| compound | space group | case | theory | remark | result | experimental value |
|---|---|---|---|---|---|---|
| hexagonal C(0001)/ZnPtF₆(123̄2) | - | - | r²SCAN+rVV10 | - | shortest interatomic distance across the interface 2.75 Å; dipole-induced potential shift at the interface -2.45 eV | - |
| Np1 Rb4 Se5 | I4 | - | r²SCAN+rVV10 | - | nearest-neighbour bond length d(Np–Se) 2.68 Å; nearest-neighbour bond length d(Rb–Se) 3.30 Å | - |
| Pt1 Sb1 V6 | Pm3̄ | - | r2SCAN meta-GGA | - | mean atomic volume 14.4 Å³ per atom | - |
| Rb1 Sb1 | P2₁2₁2₁ | - | HSE06 hybrid DFT | - | formation energy per atom -0.49 eV atom⁻¹ | formation enthalpy -100 kJ/mol (298.15 K, National Bureau of Standards selected value) |
| I-4 ZnAl2Se4(100) on I41/amd BaCu2O2(001) | - | - | r²SCAN+rVV10 | - | ideal work of separation 0.39 J m⁻²; shortest interatomic distance across the interface 2.34 Å; dipole-induced potential shift at the interface 0.75 eV | - |
| Co5 Si1 | C2/m | - | r2SCAN meta-GGA | metallic, and in good metals electrons carry most of the heat | bulk-to-shear modulus ratio 2.10; longitudinal sound velocity 6.51 km/s; transverse elastic wave velocity v_t 3.51 km/s; average speed of sound 3.92 km/s; Debye temperature θ_D 528 K; κ_min 1.5 W/m·K | - |
| Al3 Cu1 Hf2 | R3̄m | - | r2SCAN meta-GGA | - | Cu quadrupolar coupling magnitude 11.4 MHz; highest zero-field quadrupole resonance frequency of the Cu nuclei 5.70 MHz; EFG V_zz (Al) 0.94 ×10²¹ V/m²; (V_xx − V_yy)/V_zz at the Al site 0.71; Al quadrupolar coupling magnitude 3.33 MHz; highest zero-field quadrupole resonance frequency of the Al nuclei 0.926 MHz | - |
| Er1 P1 S4 | I4₁/acd | - | r2SCAN meta-GGA | - | formation energy per atom -1.20 eV atom⁻¹ | - |
| SmDy3S6 | P21/m | - | r2SCAN meta-GGA | 4f levels left out | energy above the convex hull 0.0 meV atom⁻¹; D_calc 5.88 g/cm^3 | - |
| I4/mcm CoSn2(100) on 6H SiC(0001)B | - | - | r²SCAN+rVV10 | this method failed a lab check: work of separation | ideal work of separation 2.61 J m⁻² | - |
| As1 B1 O5 Pb1 | P3₁ | temperature: 300, mass of: Pb, mass: 75.0 | Boltzmann equation in r²SCAN, with Pb's mass set to 75 | - | coherence fraction κ_C/(κ_P + κ_C) at 300 K from r2SCAN BTE calculations with one element's mass modified 43.63 %; four-phonon contribution to the total scattering rate of heat-carrying phonons at 300 K with one element's mass modified (BTE, r2SCAN) 23.2 %; mean free path Λ_50 at which the normalized cumulative κ_lat reaches 0.5 (r²SCAN BTE, one element's mass modified, T = 300 K) 2.2 nm; r2SCAN phonon thermal conductivity in the a direction at 300 K from Boltzmann transport theory with one element's mass artificially altered 0.77 W/m·K; b-direction κ_ph at 300 K from the Peierls–Boltzmann equation at the r²SCAN level, with one element assigned a different atomic mass 0.77 W/m·K; κ_L along c at 300 K (r2SCAN BTE, mass of one atomic species changed) 2.28 W/m·K | - |
| Ac3 K3 S8 Sn1 | R3̄m | - | r²SCAN+rVV10 | - | number of electrons in occupied 3p states per K atom 6.0; mean energy of the filled potassium 3p states measured from the valence band edge -12.30 eV; number of electrons in occupied 6d states per Ac atom 1.7; number of electrons in occupied 5f states per Ac atom 0.5; mean energy of the filled actinium 5f states measured from the valence band edge -1.93 eV; number of electrons in occupied 5s states per Sn atom 1.2 | - |
| Bi3 Hf1 Pt4 Sn1 Y3 | P4̄3m | - | r2SCAN meta-GGA | - | mean atomic volume 24.2 Å³ per atom | - |
| Cu7 Pd3 | C2/m | - | HSE06 hybrid DFT | - | density of states within about 0.2 eV of the Fermi energy 0.204 states/eV per atom | - |
| IrAl5 | I4/mcm | - | r2SCAN meta-GGA | - | Re(ε) at 633 nm 13; Im(ε) at 633 nm 25 | - |
| Br4 I2 K2 Ti1 | C2/m | - | r²SCAN+rVV10 | - | energy above the convex hull 6 meV atom⁻¹; atomisation energy per atom 3.25 eV atom⁻¹; D_calc 3.88 g/cm^3; ΔE_f with SOC -1.507 eV atom⁻¹ | - |